Calculations on a neutral Pt monovacancy (V_Pt) in PtIn6 (space group P4/mmm, tetragonal) (supercell size: 28 atoms, chemical potential limit: Pt-rich) with PBEsol yield a formation energy of 1.33 eV. With r2SCAN+rVV10, we obtain for NdHoCl3 (space group C2/m, monoclinic) a mean atomic volume of 26.6 Å3/atom. Calculations on Ta3FeRu2 (space group Cmmm, orthorhombic) with r2SCAN yield a bulk modulus B of 250 GPa. With r2SCAN, we obtain for Ba3Sr4Au4 (space group Immm, orthorhombic) a modulus of rigidity of 8.6 GPa, a Young modulus of 23.3 GPa, a Poisson's ratio σ of 0.35, a ρ_calc of 6.39 g cm⁻³, a bulk modulus of elasticity of 26.3 GPa and a Ranganathan–Ostoja-Starzewski anisotropy index of 0.41. Calculations on CrF6 (space group R-3) (at 2 GPa) with LDA+U yield a computed Eg of 2.03 eV. With PBEsol, we obtain for USn3 (space group P4/mmm, tetragonal) a lattice constant a of 4.559 angstrom, a unit-cell parameter c of 4.541 angstrom, a ρ_calc of 10.45 g cm⁻³, a ⟨dNN⟩ of 3.218 angstrom, a shortest Sn nearest-neighbour distance of 3.218 angstrom and a distance from Sn to its farthest first-shell neighbor of 3.224 angstrom. Experiment gives USn3 (L12, Pm-3m) a density of 9.95 g/cm³. With HSE06, we obtain for ScAl(BO3)2 (space group R-3, rhombohedral) an ion-clamped dielectric constant of 3.23, a RI of 1.80, a birefringence of 0.075, a below-gap reflectance of 0.081 and an αe of 9.09 Å³ per formula unit. Calculations on Cs2RbSbF6 (space group Fm-3m, cubic) with HSE06+BSE yield a binding energy of the first direct exciton of 1.587 eV, a lowest bright exciton energy of 3.715 eV, a threshold energy for strong absorption (10 per micrometer) of 3.533 eV, an optical reflectance for 589 nm light of 6.181 % and a real part of the complex refractive index at 589 nm of 1.662. Calculations on RbBO2 (space group R-3c, rhombohedral) with r2SCAN yield a static dielectric constant of 5.7. Calculations on Pbam Bi2Al4O9(100) on Cmcm SnSe(010) with r2SCAN+rVV10 yield a work of separation W_sep of 0.20 J/m^2, a shortest distance across the interface of 3.38 angstrom and an interface dipole of 0.06 eV. Calculations on amorphous Hf50Lu30La12Si8 oxide with r2SCAN+rVV10 (remark: a learned potential made the glass) yield an optical dielectric constant of 4.04 and an ε(0) of 17.7. Calculations on Rb2NaAmCl6 (space group C2/m) with r2SCAN+rVV10 yield a largest sphere-integrated spin magnetic moment of 5.71 Bohr magnetons. Calculations on YBS3 (space group P2_1/c, monoclinic) with r2SCAN yield an elastic stiffness C44 of 40.1 GPa, an elastic stiffness C55 of 39.7 GPa, an elastic stiffness C66 of 38.0 GPa, an elastic stiffness C15 of -8.3 GPa, an elastic stiffness C25 of 2.9 GPa and an elastic stiffness C35 of -7.2 GPa. Calculations on Y6GaSe3S2 (space group C2/m) with r2SCAN yield a modulus of rigidity of 49.9 GPa, a Young modulus of 124 GPa, a Poisson's ratio σ of 0.24, a ρ_calc of 5.33 g cm⁻³, a bulk modulus of elasticity of 79.6 GPa and a Ranganathan–Ostoja-Starzewski anisotropy index of 0.95. Calculations on Pb2HgSnSe4 (space group P2/m) with mBEEF yield a mean atomic volume of 27.5 Å3/atom. With r2SCAN, we obtain for BaMg2InSi (space group I4mm, tetragonal) an electric field gradient Vzz at Si of 2.45 ×10²¹ V/m² and an EFG asymmetry (Si) of 0.00. Calculations on the (100) surface of Mg2Ir5GaB2 (space group P4/mbm) (ending in Mg over Ir) with r2SCAN yield a WF of 4.59 eV. With r2SCAN, we obtain for Sc3CS2 (space group C2/m, monoclinic) a bulk modulus B of 120 GPa. Calculations on D022 TaPd3 with AM05 yield a mean atomic volume of 14.9 Å3/atom. Measurements on TaPd3 (I4/mmm) find a volume of 15.01 Å³/atom (diffraction). Calculations on CsTaSb2 (space group I4/mcm, tetragonal) with r2SCAN+rVV10 yield a ρ_calc of 6.06 g cm⁻³, a cohesive energy Ec of 3.61 eV/atom and a DOS(EF) of 0.125 per eV per atom. Calculations on the (11-20) surface of MgCd2HgTe4 (space group R3m) (4.6 Å film) with HSE06 yield a computed direct gap Eg,dir of 2.672 eV. With r2SCAN+rVV10, we obtain for the (010) surface of ZnAu2F8 (space group P21/c) a surface energy of 0.39 J/m^2. With r2SCAN with HSE06 band edges, we obtain for 3C-SiC(110) covered by NiSb (remark: this method failed its lab check) a ΦBn of 0.74 eV and a ΦBp of 1.48 eV. With r2SCAN+U, we obtain for CuFeO3 (space group R-3) an electron effective mass for density of states calculations of 5.5 m_0, a conduction band effective density of states Nc at 300 K of 3.3e+20 cm⁻³, an energy offset of the next same-spin conduction band of 0.00 eV, an opposite-spin CB edge relative to the overall CB minimum of 1.32 eV, a hole effective mass of 1.9 m_0 and a hole DOS effective mass of 4.6 m_0.